r2SCAN with HSE06 band edges predicts that the Bi vacancy (V$_{Bi}$) in Bi$_2$Pt$_2$O$_7$ (Fd$\bar{3}$m, cubic) has an ε(0/−1) − E$_v$ of 0.02 eV, an E$_c$ − ε(0/−1) of 2.07 eV, an ε(−1/−2) − E$_v$ of 0.13 eV, an E$_c$ − ε(−1/−2) of 1.96 eV, an ε(−2/−3) − E$_v$ of 0.19 eV and an E$_c$ − ε(−2/−3) of 1.90 eV.

MACE-MPA-0 (machine-learned potential) predicts that CaSn$_2$Te$_3$ (P$\bar{3}$m1, trigonal) has a bulk elastic modulus of 37 GPa.

DFT (r2SCAN) predicts that YRuSb (Pnma, orthorhombic) has an Y 4d partial density of states at the Fermi level per eV per Y atom of 0.34, a Ru 4d partial density of states at the Fermi level per eV per Ru atom of 0.53, a Sb 5s partial density of states at the Fermi level per eV per Sb atom of 0.017 and a Sb 5p partial density of states at the Fermi level per eV per Sb atom of 0.16.

hybrid DFT (HSE06) predicts that K6OSe2 (P-3m1) (+3% shear strain between [1-100] and [0001]) has a nearest-neighbor distance averaged over all atoms of 2.749 Å, a minimum first-shell coordination distance d$_{min}$ of K of 2.578 Å and a longest K–neighbour distance in the first coordination sphere of 2.579 Å.

r2SCAN+U predicts that Mg2Ni9O13 (C2/m) has a slope of ln(magnetic moment) vs. ln(volume) of 0.36 and a hydrostatic bulk modulus of 184 GPa.

r2SCAN+U predicts that YMnF$_7$ (P2$_1$/c, monoclinic) has an effective mass of electrons along the crystallographic c axis of 4.0 m0 and a m$_e$*[010] of 12 m0.

r2SCAN + SOC predicts that YMnPt$_6$ (P4/mmm, tetragonal) has a spin magnetisation of 0.43 T.

DFT (r2SCAN) predicts that ZnH$_2$C$_4$O$_4$ (C2/c, monoclinic) has a linear pressure coefficient of E$_g$ of -89.8 meV/GPa, a calculated derivative of the band gap with respect to ln V of 0.64 eV, a calculated direct band gap deformation potential ∂E$_g$,dir/∂ln V of 0.64 eV and a hydrostatic bulk modulus of 7.2 GPa.

PBEsol+DMFT gives wolframite-type InVO$_4$ (P2/c, monoclinic) a largest long-lived d-shell local moment in the paramagnetic state of 0.000 μB and a largest instantaneous d-shell magnetic moment of 1.452 μB.

r2SCAN+rVV10 gives Ag$_2$MgGeTe$_4$ (Pc, monoclinic) a ρ$_{calc}$ of 5.44 g/cm^3, an E$_{hull}$ (compound itself excluded from the hull) of 26 meV/atom and an atomisation energy per atom of 3.07 eV/atom.

r2SCAN+U gives Co$_5$GaS$_8$ (F$\bar{4}$3m, cubic) (remark: without LO-TO splitting) an ω$_{max}$(Γ) of 409 cm-1.

an optimally tuned hybrid with spin-orbit coupling gives Hg3AsS4Br (P63mc) (on the r2SCAN structure) a calculated E$_{gap}$ of 2.65 eV. Measurements on it find a band gap of 2.43 eV (optical absorption).

hybrid DFT (HSE06) gives CdSb$_2$H$_4$F$_{16}$ (P$\bar{1}$, triclinic) a calculated E$_{gap}$ of 6.98 eV.

DFT (r2SCAN) predicts that a (331)-oriented Li$_2$O surface (Fm$\bar{3}$m, cubic) (terminated by Li over O, from the bulk band edges) has a surface ionization energy of 4.87 eV.

DFT (r2SCAN) gives LaSc$_3$S$_6$ (P2$_1$/m, monoclinic) an average ħω_LO of 43 meV.

DFT-PBEsol gives Ni$_3$Al$_5$ (C2/m, monoclinic) (-1.5% isotropic strain within the (001) plane) a calculated E$_{gap}$ of 0.00 eV.